Simulation summary

hexagonal WC by PBEsol → density of electronic states g(E) within roughly 0.2 eV on either side of the Fermi level 0.145 states/eV per atom, shear modulus (VRH average) 295.3 GPa, polycrystalline Young's modulus (Hill) 714.4 GPa, elastic stiffness c11 736.1 GPa, elastic stiffness c12 244.7 GPa, elastic stiffness c13 190.0 GPa [measured: shear modulus 270 GPa (298 K), Young's modulus 710 GPa, C11 720 GPa (single crystal, ultrasonic pulse-echo), C12 254 GPa (single crystal, ultrasonic pulse-echo), C13 267 GPa (single crystal)]
cubic Rh2FeGa (Fm-3m) by r2SCAN → formation energy -0.55 eV per atom
tetragonal Cs2SrCl4 (I-42d) by r2SCAN → ε_inf 2.74
rhombohedral Li2Hf2As3 (R-3m) by r2SCAN → crystal density 7.60 g/cm3, cohesive energy 4.52 eV per atom, total DOS at the Fermi energy 0.22 per eV per atom